formula, symmetry, expt., method, bulk modulus B [GPa]
rhombohedral Hf3VC3N, R3m, -, PBEsol, 267
tetragonal YSc2ZnN, P4/mmm, -, r2SCAN, 102
hexagonal ZrRuGa, P-62m, -, r2SCAN, 180
Ca8Mg2Ga, C2/m, -, r2SCAN, 23
rhombohedral BaCN2, R-3m, "BaCN2 (tetragonal, I4/mcm): bulk modulus = 69 GPa (powder, 300 K, high-pressure synchrotron X-ray diffraction in diamond anvil cell)", PBEsol, 53
orthorhombic Cs2Li4Br3Cl3, I222, -, HISS+SOC, 20
tetragonal Hf3NbZn12, P4/mmm, -, r2SCAN, 118
CeIrSi3, I4mm, -, r2SCAN, 129